Calculated properties

At the r²SCAN level, tetragonal Sr4IrAu (P4/mmm) shows a shear modulus of 13.9 GPa, an E of 36.8 GPa, a Poisson's ratio of 0.32, a crystallographic density Dx of 6.05 g cm⁻³, a bulk modulus of 34.9 GPa and a universal anisotropic index of 3.4.

According to r²SCAN, cubic Sc6In2C (Fm-3m) has a shear modulus of 53.1 GPa, an E of 129 GPa, a Poisson's ratio of 0.22, a crystallographic density Dx of 4.53 g cm⁻³, a bulk modulus of 76.4 GPa and a universal anisotropic index of 0.47.

At the r2SCAN+rVV10 level, tetragonal Ag2CuTeSe4 (I-4) shows a shear modulus of 4.8 GPa, an E of 14.1 GPa, a Poisson's ratio of 0.45 and a crystallographic density Dx of 5.80 g cm⁻³.

At the r2SCAN+rVV10 level, orthorhombic SnPOF7 (Pbca) shows a shear modulus of 8 GPa and an E of 19 GPa.

At the r²SCAN level, orthorhombic Al5O3N3 (Pmm2) shows a shear modulus of 71 GPa and an E of 180 GPa.

According to r²SCAN, NiCu3Al4 (P4/mmm) has a shear modulus of 52.9 GPa, an E of 142 GPa, a Poisson's ratio of 0.34, a crystallographic density Dx of 5.90 g cm⁻³, a bulk modulus of 147 GPa and a universal anisotropic index of 5.5.

According to r²SCAN, Mg2IrAu (I4/mmm) has a shear modulus of 59.1 GPa, an E of 154 GPa, a Poisson's ratio of 0.30, a crystallographic density Dx of 11.5 g cm⁻³, a bulk modulus of 128 GPa and a universal anisotropic index of 1.3.

According to r2SCAN+U, NbVO4 (C2/m) has a shear modulus of 62.1 GPa, an E of 167 GPa, a Poisson's ratio of 0.34, a crystallographic density Dx of 4.49 g cm⁻³, a bulk modulus of 177 GPa and a universal anisotropic index of 0.79.

At the r2SCAN+rVV10 level, hexagonal NaSrSb (P-62m) shows a shear modulus of 25 GPa and an E of 59 GPa.

According to r²SCAN, La5RuSn2 (Pbam) has a shear modulus of 23.4 GPa, an E of 60.7 GPa, a Poisson's ratio of 0.29, a crystallographic density Dx of 6.71 g cm⁻³, a bulk modulus of 48.1 GPa and a universal anisotropic index of 0.39.

According to r²SCAN, tetragonal MgCuAu14 (P4/mmm) has a shear modulus of 20.3 GPa, an E of 58.2 GPa, a Poisson's ratio of 0.43, a crystallographic density Dx of 17.2 g cm⁻³, a bulk modulus of 147 GPa and a universal anisotropic index of 1.3.

At the r²SCAN level, monoclinic RbGaH2AsO4F3 (C2/c) shows a shear modulus of 16.7 GPa, an E of 42.3 GPa, a Poisson's ratio of 0.26, a crystallographic density Dx of 3.66 g cm⁻³, a bulk modulus of 28.4 GPa and a universal anisotropic index of 2.5.

According to r²SCAN, monoclinic gadolinium disulfide (P2_1/c) has a shear modulus of 46.3 GPa, an E of 117 GPa, a Poisson's ratio of 0.26, a crystallographic density Dx of 5.91 g cm⁻³, a bulk modulus of 82.1 GPa and a universal anisotropic index of 0.22. Experimentally, GdS2 (phase not stated) has a density of 5.98 g/cm³ (x-ray).

At the r²SCAN level, triclinic Rb3Y18Sn4Se17 (P1) shows a shear modulus of 36 GPa and an E of 89 GPa.

According to r²SCAN, orthorhombic hafnium dioxide (Pmn2_1) has a shear modulus of 103 GPa and an E of 271 GPa. In the lab, HfO2 (P21/c) shows a shear modulus of 109.2 GPa (powder, sonic resonance at room temperature). In the lab, HfO2 (phase not stated) shows a Young's modulus of 220 GPa.

At the r2SCAN+rVV10 level, rhombohedral Sr14Sn3As12 (R3) shows a shear modulus of 26.7 GPa, an E of 66.2 GPa, a Poisson's ratio of 0.24, a crystallographic density Dx of 4.85 g cm⁻³, a bulk modulus of 42.4 GPa and a universal anisotropic index of 0.14.

At the r2SCAN+rVV10 level, monoclinic Ag8Cd4Sn3ReSe12S4 (Cm) shows a shear modulus of 12 GPa and an E of 33 GPa.

At the r²SCAN level, Ba2Zn3AlSn4 (P-4m2) shows a shear modulus of 29.1 GPa, an E of 73.2 GPa, a Poisson's ratio of 0.26, a crystallographic density Dx of 6.21 g cm⁻³, a bulk modulus of 50.3 GPa and a universal anisotropic index of 0.91.

According to r2SCAN+rVV10, tetragonal ordered Sr0.8Ca0.2Cl2 (I4/m) has a shear modulus of 15 GPa and an E of 40 GPa.

At the r²SCAN level, tetragonal Sr2Ag4InSn3 (P-4m2) shows a shear modulus of 19.3 GPa, an E of 51.9 GPa, a Poisson's ratio of 0.35, a crystallographic density Dx of 7.06 g cm⁻³, a bulk modulus of 56.3 GPa and a universal anisotropic index of 0.29.

According to r2SCAN+rVV10, Ca4ZrSi4O14·5H2O (P1) has a shear modulus of 46 GPa and an E of 117 GPa.

At the r²SCAN level, hexagonal Nb4AlC2P (P-6m2) shows a shear modulus of 125 GPa, an E of 310 GPa, a Poisson's ratio of 0.24, a crystallographic density Dx of 6.65 g cm⁻³, a bulk modulus of 196 GPa and a universal anisotropic index of 0.47.

At the r²SCAN level, Ba6Ru3O12Cl2 (P-3m1) shows a shear modulus of 24.4 GPa, an E of 64.5 GPa, a Poisson's ratio of 0.32, a crystallographic density Dx of 5.21 g cm⁻³, a bulk modulus of 59.9 GPa and a universal anisotropic index of 1.5.

According to r²SCAN, tetragonal RhPd2In4 (I4/mmm) has a shear modulus of 37.7 GPa, an E of 103 GPa, a Poisson's ratio of 0.36, a crystallographic density Dx of 9.64 g cm⁻³, a bulk modulus of 121 GPa and a universal anisotropic index of 1.3.